Computed values

DFT-HSE06 run on MgO2Zn (R3m) finished: computed Eg^dir = 3.388 eV [measured: MgO2Zn (alloy, P63mc): band gap 4.5 eV (film)]
r2SCAN with spin–orbit coupling run on BaCdPF (P4/nmm) finished: undoped electrical conductivity over relaxation time along the a axis at 900 K = 0.0019 ×10¹⁸ per Ω m s, c-axis electrical conductivity per relaxation time σ/τ of the undoped material at 900 K = 0.00013 ×10¹⁸ per Ω m s
r2SCAN+rVV10 with HSE06 band edges run on F-43m ScNiSb(110) on Pnnm InS(010) finished: valence band step from InS to ScNiSb = 1.46 eV, conduction band step from InS to ScNiSb = -0.0720 eV
DFT-r2SCAN run on La6SnZn5 (Cmmm) finished: average net Bader charge per La atom = 1.16 e, average net Bader charge per Zn atom = -1.07 e, average net Bader charge per Sn atom = -1.59 e
DFT-r2SCAN run on NiS3Y4 (P2/c) finished: formation energy per atom = -1.79 eV atom⁻¹
r2SCAN+rVV10 run on C32H32N6O2 (P-1) finished: nearest-neighbour bond length d(H–O) = 1.00 angstrom, nearest-neighbour bond length d(C–H) = 1.08 angstrom, nearest-neighbour bond length d(C–N) = 1.34 angstrom, nearest-neighbour bond length d(C–O) = 1.35 angstrom, shortest C–C bond length = 1.38 angstrom
r2SCAN+U and HSE06 run on BaFeO10Si4 (P4/ncc) finished: optical permittivity ε_opt = 2.56, ε0 − ε∞ = 4.00, refractive index n = 1.60, double refraction = 0.009, below-gap reflectance = 0.053, αe = 18.8 Å³ per formula unit [measured: refractive index 1.62 (gillespite, at 589 nm, in the basal plane, synthetic), size of the birefringence 0.002 (gillespite, single crystal, at 589 nm)]
r2SCAN+rVV10 run on CaI8Na3Tl3 (R-3m) finished: mean Bader basin volume V_Bader of Na = 10.2 Å3, mean Bader basin volume V_Bader of Tl = 33.6 Å3, mean Bader basin volume V_Bader of Ca = 14.8 Å3, mean Bader basin volume V_Bader of I = 53.3 Å3
PBE0 run on barite-type BaCrO4, based on the r2SCAN crystal structure finished: computed energy gap = 5.16 eV [measured: band gap 2.6 eV]
DFT-r2SCAN run on As2Li3Sc (P-3m1) finished: computed energy gap = 0.00 eV
r2SCAN+rVV10 run on CuO7Se2V (P21/c) finished: maximum phonon wavenumber = 998 cm⁻¹, highest longitudinal-optic mode frequency at the Brillouin zone centre = 998 cm⁻¹, mean phonon frequency = 377 cm⁻¹, Debye temperature ΘD based on the mean phonon frequency ⟨ω⟩ = 722 K, largest phonon DOS gap = 121 cm⁻¹, vibrational zero-point energy = 70.0 meV/atom
r2SCAN+rVV10 shifted to the HSE06 gap run on Ba2Se3 (I41md) finished: n∞ = 2.39, optical permittivity ε_opt = 5.71, n at 589 nm = 2.52, long-wavelength birefringence = 0.142, 589 nm birefringence = 0.148, threshold energy for direct absorption of 1 per micrometer = 1.56 eV